Within r2SCAN meta-GGA, HfPtGa (space group P-62c) is found to have a permittivity at 633 nm (ε1) of 14 and a permittivity at 633 nm (ε2) of 25.
amorphous Si39Ge26Te35 was studied in r²SCAN+rVV10 (remark: a learned potential made the glass; this method failed its lab check; its conductivities tend to be low), where its Allen-Feldman thermal conductivity (100 K) equals 0.152 W/(m K), its Allen-Feldman thermal conductivity (150 K) equals 0.166 W/(m K), its Allen-Feldman thermal conductivity (200 K) equals 0.172 W/(m K), its Allen-Feldman thermal conductivity (250 K) equals 0.176 W/(m K), its Allen-Feldman thermal conductivity (400 K) equals 0.180 W/(m K) and its Allen-Feldman thermal conductivity (500 K) equals 0.181 W/(m K).
Within r2SCAN meta-GGA, Rb3Ga2F9 (space group P63/mmc) is found to have an electrons per atom (filled shells, Rb 4p) of 6.0, a band centre from the valence band top (filled shells, Rb 4p) of -6.45 eV, an electrons per atom (filled shells, Ga 4s) of 0.4, a band centre from the valence band top (filled shells, Ga 4s) of -4.47 eV, an electrons per atom (filled shells, Ga 4p) of 0.6 and a band centre from the valence band top (filled shells, Ga 4p) of -2.62 eV.
4H-ZnS (at 5 GPa) was studied in CHGNet 0.3.0 (machine-learned potential), where its volume equals 19.2 Å³/atom. In experiments on ZnS (4-layer polytype, P63mc) at ambient pressure, the volume is 19.81 Å³/atom (diffraction).
CsCuFe2Br8 (space group C2/m) was studied in r²SCAN+U+rVV10, where its volume equals 32.1 Å³/atom.
Within r²SCAN with HSE06 band edges, an Al dopant on a Si site in β-Ca2SiO4 is found to have an emission width at 300 K (electron capture at charge 0) of 0.82 eV.
K2Tl2HgBr6 (space group C2/m) was studied in r²SCAN+rVV10, where its electron density of states mass equals 3.6 m_e, its effective density of conduction states at 300 K equals 1.7e+20 per cm³, its distance to the next conduction band equals 1.53 eV, its hole mass equals 1.3 m_e, its hole density of states mass equals 3.2 m_e and its effective density of valence states at 300 K equals 1.4e+20 per cm³.
Within r²SCAN+rVV10, palmierite-type Ba3V2O8 (0001) with a tetragonal AlInAs2 (100) [zincblende (110)] overlayer is found to have a work of separation of 0.24 J/m², a shortest distance across of 3.45 Å and an interface dipole of 0.51 eV.